Simulation summary

When C18H12FeN5O3 (space group No. 4) is calculated with r²SCAN+rVV10, the electrons per atom (filled shells, Fe 3d) is 6.4, the band centre from the valence band top (filled shells, Fe 3d) is -1.95 eV, the electrons per atom (filled shells, C 2p) is 2.5, the band centre from the valence band top (filled shells, C 2p) is -5.57 eV, the electrons per atom (filled shells, O 2p) is 4.4 and the band centre from the valence band top (filled shells, O 2p) is -4.47 eV.

When an oxygen vacancy defect in CaTe2O5 (space group No. 14) (at (0.48, 0.61, 0.09), Wyckoff 4e, for the growth condition that minimizes the defect's E_f) is calculated with r²SCAN with HSE06 band edges (remark: further charges may be stable), the formation energy with Fermi level in mid gap is 1.21 eV.

When Zr6AgBi2 (space group No. 189) is calculated with DFT-r2SCAN, the field gradient Vzz (Ag) is 3.87 ×10²¹ V/m², the field gradient's asymmetry (Ag) is 0.00, the field gradient Vzz (Bi) is 9.17 ×10²¹ V/m², the field gradient's asymmetry (Bi) is 0.00, the quadrupole coupling size (Bi) is 93.6 MHz and the highest NQR line (Bi) is 15.6 MHz.

We ran DFT-r2SCAN on Mg3Ni2Sn3 (space group No. 63) and found that its wavelength (dip in reflectance) is 600 nm and its reflectance (dip in reflectance) is 53 %.

We ran DFT-r2SCAN on interstitial phosphorus diffusion in bulk 2H-WSe2 (q=+1) (remark: r2SCAN's barrier changed by +0.12 eV from the smaller supercell to the larger, so it may not be converged in the cell's size; At the lowest form or the saddle a carrier is only weakly bound, and spreads over much of the supercell) and found that its migration barrier (within the (0 0 1) plane) is 1.58 eV and its upper bound on the migration barrier (in all three dimensions) is 2.11 eV.

We ran DFT-r2SCAN on Co2RuNi2Al5 (space group No. 99) and found that its density of states within about 0.2 eV of the Fermi level is 0.366 states/eV per atom, its spin polarisation near the Fermi level is 24.00 % and its largest spin moment on one atom is 0.658 μB.

We ran DFT-r2SCAN on Sm2DyYN4 (space group No. 10) and found that its nearest neighbours (Dy–N) is 2.46 Å, its nearest neighbours (Y–N) is 2.47 Å and its nearest neighbours (Sm–N) is 2.51 Å.

When Ti3NbCu2 (space group No. 123) is calculated with DFT-PBEsol, the lowest optical phonon at the zone centre (negative if imaginary) is 100.0 cm⁻¹.

When Sr5N2Se2 (space group No. 12) (at a pressure of 4 GPa) is calculated with DFT-r2SCAN, the calculated band gap is 1.17 eV.

We ran DFT-r2SCAN on RbNdSi(CN2)4 (space group I-4) and found that its electron mass (in the ab plane) is 1.3 m_e and its electron mass (along c) is 6.5 m_e.

We ran PET-OMAD-S (machine-learned potential) on In2Ga2P3Sb (space group No. 160) (remark: without LO-TO splitting) and found that its highest zone-center phonon frequency is 350 cm⁻¹.

When negative charge carriers (e⁻) in Bi4Te5S (space group No. 8) is calculated with HSE06 with spin–orbit coupling, the highest power factor over relaxation time (300 K) is 3.4 ×10¹⁰ W/(m K² s), the highest power factor over relaxation time (600 K) is 6.9 ×10¹⁰ W/(m K² s) and the highest power factor over relaxation time (900 K) is 11 ×10¹⁰ W/(m K² s).

As measured, CO2 (alpha-CO2 (cubic), Pa-3) has a highest zone-centre phonon of 2344 cm⁻¹ (film, 65 K, infrared transmission spectroscopy). When CO2 (space group P42/mnm) is calculated with PBEsol+D3 (remark: without LO-TO splitting), the highest zone-center phonon frequency is 2332 cm⁻¹.

We ran HSE06 with spin–orbit coupling on hole carriers in BiScTe3 (space group No. 160) and found that its Seebeck coefficient at 300 K (doping 1e+18 per cm³) is 40 μV/K, its Seebeck coefficient at 300 K (doping 1e+19 per cm³) is 86 μV/K and its Seebeck coefficient at 300 K (doping 1e+20 per cm³) is 67 μV/K.

We ran DFT-r2SCAN on EuPdCuP2 (space group I-4m2) and found that its absorption of a small sphere in water (400 to 700 nm) is 15 μm²/μm³ and its absorption of a small sphere in water (700 to 1350 nm) is 8.7 μm²/μm³.

When RhVTe4 (space group Cm) is calculated with r²SCAN+rVV10, the sizes of spin moments (with spin-orbit coupling, V) is 1.43 μB.

Measurements on FeB (Pnma) find a volume of 8.23 Å³/atom (300 K, diffraction). We ran HSE06+D3 on beta-FeB (space group No. 62) and found that its volume is 8.5 Å³ per atom.

We ran DFT-r2SCAN on Sc4MgSnC2 (space group P-6m2) and found that its absorption of a small sphere in water (400 to 700 nm) is 22 μm²/μm³ and its absorption of a small sphere in water (700 to 1350 nm) is 6.2 μm²/μm³.

We ran r²SCAN+rVV10 on Ni4Be3Ge (space group No. 123) and found that its density is 7.28 g/cm³, its energy above competing phases is 49 meV/atom, its cohesive energy is 4.78 eV/atom and its states at Fermi level is 0.36 per eV per atom.

We ran DFT-r2SCAN on Ba2CrN3 (space group No. 2) and found that its rms displacement along one axis at 0 K (Ba) is 0.038 Å, its rms displacement along one axis at 0 K (Cr) is 0.037 Å and its rms displacement along one axis at 0 K (N) is 0.062 Å.

When Pd7As (space group Fm-3m) is calculated with DFT-r2SCAN, the states at the Fermi level is 1.27 per eV per atom.

When the complex formed by a titanium atom occupying a silicon lattice site and a phosphorus atom occupying a carbon lattice site in 4H-SiC is calculated with DFT-HSE06 (remark: at or just beyond a band edge in HSE06), the transition level above valence band (0/-1) is 3.14 eV and the transition level below conduction band (0/-1) is 0.00 eV.

We ran DFT-r2SCAN on Ba2Zn3Ga5 (space group No. 115) and found that its formation energy is -0.40 eV per atom.

When monoclinic LiYO2 (space group P21/c) is calculated with DFT-r2SCAN, the rms displacement along one axis at 0 K (Li) is 0.089 Å, the rms displacement along one axis at 0 K (Y) is 0.035 Å and the rms displacement along one axis at 0 K (O) is 0.057 Å.

We ran GW (G0W0@r²SCAN) on Hf7ZrO16 (space group No. 119) and found that its quasiparticle weight at valence top is 0.78, its quasiparticle weight at conduction bottom is 0.82 and its calculated band gap with spin-orbit coupling is 6.68 eV.

When Zn on Sn's site in inverse spinel Zn2SnO4 (space group Imma) is calculated with DFT-HSE06, the transition level above valence band (+1/0) is 0.05 eV, the transition level below conduction band (+1/0) is 2.76 eV, the transition level above valence band (0/-1) is 0.34 eV, the transition level below conduction band (0/-1) is 2.48 eV, the transition level above valence band (-1/-2) is 1.12 eV and the transition level below conduction band (-1/-2) is 1.70 eV.

We ran r²SCAN+U on quadruple perovskite NaMn7O12 (space group No. 204) and found that its electrons per atom (filled shells, Mn 3d) is 4.9, its band centre from the Fermi level (filled shells, Mn 3d) is -4.65 eV, its electrons per atom (filled shells, O 2p) is 5.0 and its band centre from the Fermi level (filled shells, O 2p) is -4.17 eV.

We ran r²SCAN+rVV10 on Mn6SiPo4 (space group No. 139) and found that its formation energy is -0.27 eV per atom.

When Ba3CrS5 (space group No. 193) is calculated with DFT-r2SCAN (remark: has imaginary modes; without LO-TO splitting), the highest zone-center phonon frequency is 304 cm⁻¹.

We ran r²SCAN+SOC on PtAu (space group No. 129) and found that its formation energy is 0.02 eV per atom.

When Mg4Pt2Ag (space group No. 139) is calculated with DFT-r2SCAN, the formation energy is -0.60 eV per atom.

We ran DFT-r2SCAN on MoPt (space group Pmma) (at 600 K) (remark: metallic, and in good metals electrons carry most of the heat; by r2SCAN, their part is 41 W/(m K) at 300 K; the lattice part leaves out scattering by electrons, so may be too high) and found that its lattice thermal conductivity (a) is 5.3 W/(m K), its lattice thermal conductivity (b) is 13 W/(m K) and its lattice thermal conductivity (c) is 4.1 W/(m K).